DFT results

When MnTe [F-43m] is calculated with MACE-MPA-0 (machine-learned potential), the volume is 33.1 Å³ per atom. As measured, MnTe (P63/mmc) has a volume of 25.70 Å³/atom (300 K, diffraction).
When zinc tungsten oxide (ZnWO4) [No. 13] (at 5 GPa) is calculated with r²SCAN (remark: doubtful), the hole mass (harmonic mean over directions) is 1.619 m_e.
When Bi4Se3 [R-3m] is calculated with MACE-MPA-0+D3(BJ) (machine-learned potential), the lowest optical phonon at the zone centre (negative if imaginary) is 15.28 cm⁻¹.
When MgY2Te4 [No. 227] is calculated with r²SCAN, the density is 4.80 g/cm³, the energy above competing phases is 10 meV/atom and the cohesive energy is 4.23 eV/atom.
We ran r²SCAN on perovskite sodium uranate(V) and found that its shear modulus is 58 GPa and its Young's modulus is 144 GPa.
When amorphous ZnInZrOx (Zn:In:Zr = 64:22:14) is calculated with r2SCAN+rVV10 (remark: a learned potential made the glass), the density is 5.94 g/cm³.
We ran r²SCAN on ZnOs2U2 [No. 71] and found that its absorption of a small sphere in water (400 to 700 nm) is 9.9 μm²/μm³ and its absorption of a small sphere in water (700 to 1350 nm) is 3.8 μm²/μm³.
When the (20-1) face of CdCu2GeTeSe3 [No. 8] (outermost layer Ge, subsurface CdSe2, from the bulk band edges) is calculated with r2SCAN+rVV10, the surface ionization energy is 5.10 eV.
We ran r²SCAN on TiNiAgS3 [No. 11] and found that its mean Bader charge (Ag) is 0.49 e, its mean Bader charge (Ni) is 0.43 e, its mean Bader charge (Ti) is 1.79 e and its mean Bader charge (S) is -0.91 e.
We ran r²SCAN on LaGdCu2O2Se2 [P4mm] and found that its field gradient Vzz (La) is 5.21 ×10²¹ V/m², its field gradient's asymmetry (La) is 0.00, its quadrupole coupling size (La) is 26.0 MHz, its highest NQR line (La) is 5.56 MHz, its field gradient Vzz (Gd) is 16.6 ×10²¹ V/m² and its field gradient's asymmetry (Gd) is 0.00.
We ran MACE-MPA-0 (machine-learned potential) on B2PSb [R3m] and found that its lowest optical phonon at the zone centre (negative if imaginary) is 75.36 cm⁻¹.
When the neutral Pd vacancy (V_Pd) (8-fold site) in Al4Pd3Y2Mg [No. 115] (40-atom cell, μi = μi(pure element)) is calculated with PBEsol, the defect formation energy is 2.64 eV.
We ran PBEsol on TiTaCu2Ge4 [P4mm] and found that its lowest optical phonon at the zone centre (negative if imaginary) is 101.1 cm⁻¹, its resistivity from phonons at 300 K (in the basal plane) is 12.86 μΩ cm, its resistivity from phonons at 300 K (along c) is 49.22 μΩ cm, its electron-phonon coupling constant λ is 0.143 and its electrons' mean free path at 300 K is 18.20 nm.
When amorphous In71Hf29 oxide is calculated with r2SCAN+rVV10 (remark: a learned potential made the glass), the density is 7.654 g/cm³, the Young's modulus is 119.092 GPa, the mean coordination of the cations is 5.855, the mean bond length is 2.143 Å and the formation energy is -2.402 eV/atom.
We ran r²SCAN on CdLaCsSe3 [No. 63] and found that its electronic permittivity by r2SCAN is 4.96.
When the (0001) surface of Rb2Co2PtTe6 [P-31m] (no spin) is calculated with r²SCAN (remark: may be polar), the surface energy is 0.55 J/m².